Simulation summary

## LiSbO₃ (lithium metaantimonate) [#62]
r2SCAN results
calculated Eg: 2.81 eV

## NiTi₂H₄ [#139]
PBE results
calculated Eg: 0.00 eV

## AlBN2 [P3m1]
vdW-DF results
calculated Eg: 4.57 eV

## Cs2PbI2Cl2 [I4/mmm]
DD-RSH-CAM with spin-orbit coupling results
calculated Eg: 3.26 eV
measured: optical gap 3.04 eV